Calculated properties

Calculations on NaCl-type CaSe with PET-OMAD-S (machine-learned potential) yield an orientation-averaged linear thermal expansion coefficient αL(300 K) of 15.12 10⁻⁶/K, an overall Grueneisen parameter (T = 300 K) of 1.403, an isobaric heat capacity at 300 K of 48.56 J/(mol K) and a standard entropy at 298.15 K of 70.68 J/(mol K). As measured, CaSe (Fm-3m) has a heat capacity of 48.1 J/(mol K) (B1, 298.15 K) and a standard entropy of 67 J/(mol K) (B1, 298.15 K).

With PBEsol with the coupling to phonons, we obtain for SrRu2As2 in I4/mmm a γ of 5.50 mJ/(mol K²). As measured, SrRu2As2 (I4/mmm) has a Sommerfeld coefficient of 4.1 mJ/(mol K²) (below 8 K, from the heat capacity, on a polycrystal).

With r²SCAN+D3, harmonic, we obtain for LiCl·6H2O in Fmm2, no. 42 an upper bound over lower bound of the lowest forbidden phonon frequency range (DFT-r2SCAN, 1 if there is none) of 1.31, a zero-point energy (r2SCAN) of 215.5 meV/atom, a harmonic vibrational entropy at 298 K from r2SCAN of 276 J/(mol K) and a molar heat capacity at constant volume at 298 K (harmonic, r²SCAN) of 252 J/(mol K).

With PET-OMAD-S (machine-learned potential), we obtain for Rh3Li2NaO6 in C2/m, no. 12 an orientation-averaged linear thermal expansion coefficient αL(300 K) of 18.61 10⁻⁶/K, an overall Grueneisen parameter (T = 300 K) of 2.051, an isobaric heat capacity at 300 K of 242.8 J/(mol K) and a standard entropy at 298.15 K of 215.5 J/(mol K).

With PET-OMAD, anharmonic (SCPH), at 300 K (on a structure that the potential relaxed and DFT didn't), we obtain for KF3 in I4/mcm, no. 140 (temperature: 300) a volume at 300 K from SCPH with a machine-learned potential of 16.56 Å3/atom and a vibrational entropy at 300 K by SCPH in a learned potential of 132.8 J/(mol K).

With DFT-PBEsol, we obtain for Rh3AgSc4 in Im-3m, no. 229 an orientation-averaged linear thermal expansion coefficient αL(300 K) of 10.62 10⁻⁶/K, an overall Grueneisen parameter (T = 300 K) of 1.847, an isobaric heat capacity at 300 K of 195.12 J/(mol K) and a standard entropy at 298.15 K of 274.64 J/(mol K).

Calculations on TaVN2 in P-6m2 with DFT-PBEsol yield a frequency of the lowest Γ-point optical mode (negative values denote imaginary frequencies) of 229.1 cm^-1, an orientation-averaged linear thermal expansion coefficient αL(300 K) of 4.525 10⁻⁶/K, a basal-plane linear expansion coefficient α⊥ at 300 K of 4.899 10⁻⁶/K, a linear thermal expansion coefficient parallel to the c axis at 300 K of 3.777 10⁻⁶/K, an overall Grueneisen parameter (T = 300 K) of 1.542 and an isobaric heat capacity at 300 K of 71.52 J/(mol K).

Calculations on Ni2Y in Fd-3m, no. 227 with PET-OMAD-S (machine-learned potential) yield a frequency of the lowest Γ-point optical mode (negative values denote imaginary frequencies) of 126.8 cm^-1, an orientation-averaged linear thermal expansion coefficient αL(300 K) of 14.53 10⁻⁶/K, an overall Grueneisen parameter (T = 300 K) of 1.991, an isobaric heat capacity at 300 K of 72.81 J/(mol K) and a standard entropy at 298.15 K of 100.50 J/(mol K).

Calculations on NiSi4 in P3m1 with PBEsol, harmonic, at constant volume yield a PBEsol harmonic phonon heat capacity CV at 298 K of 105.5 J/(mol K).

Calculations on PdBiSe in P213 with DFT-PBEsol yield a frequency of the lowest Γ-point optical mode (negative values denote imaginary frequencies) of 50.93 cm^-1, an orientation-averaged linear thermal expansion coefficient αL(300 K) of 9.483 10⁻⁶/K, an overall Grueneisen parameter (T = 300 K) of 1.477, an isobaric heat capacity at 300 K of 74.22 J/(mol K) and a standard entropy at 298.15 K of 124.32 J/(mol K).

Calculations on RuSbAs in Pmn21, no. 31 with r²SCAN, quasi-harmonic to first order, at constant pressure yield a heat capacity at constant pressure at 300 K (r2SCAN) of 70.5 J/(mol K).

Calculations on BiRhDy in P-62m, no. 189 with a learned potential, quasi-harmonic to first order, at constant pressure, on a structure that the potential relaxed and DFT didn't yield a heat capacity at constant pressure at 300 K by a learned potential of 75.0 J/(mol K).

With PBEsol, harmonic, we obtain for TmAgTe2 in P-421m, no. 113 a PBEsol highest phonon frequency ω_max of 167 cm^-1, a GGA-PBEsol frequency of the leading phonon instability (negative, 0 if absent) of 0 cm^-1, a PBEsol frequency of the lowest zone-center optical mode (imaginary shown as negative) of 41 cm^-1, a PBEsol harmonic phonon heat capacity CV at 298 K of 97.6 J/(mol K), an average Ag vibrational frequency (PBEsol) of 75 cm^-1 and an Ag RMS thermal displacement per Cartesian direction at 298 K from PBEsol of 0.145 Å.

With PBEsol, harmonic, at constant volume, we obtain for ZrN2 in I4/mcm, no. 140 a PBEsol harmonic phonon heat capacity CV at 298 K of 51.0 J/(mol K).

Calculations on CoVB3 in Cmcm, no. 63 with a learned potential, quasi-harmonic to first order, at constant pressure, on a structure that the potential relaxed and DFT didn't yield a heat capacity at constant pressure at 300 K by a learned potential of 80.5 J/(mol K).

Calculations on Cu2Ag2BaS3 in Cmcm, no. 63 with a learned potential, quasi-harmonic to first order, at constant pressure, on a structure that the potential relaxed and DFT didn't yield a heat capacity at constant pressure at 300 K by a learned potential of 194.4 J/(mol K).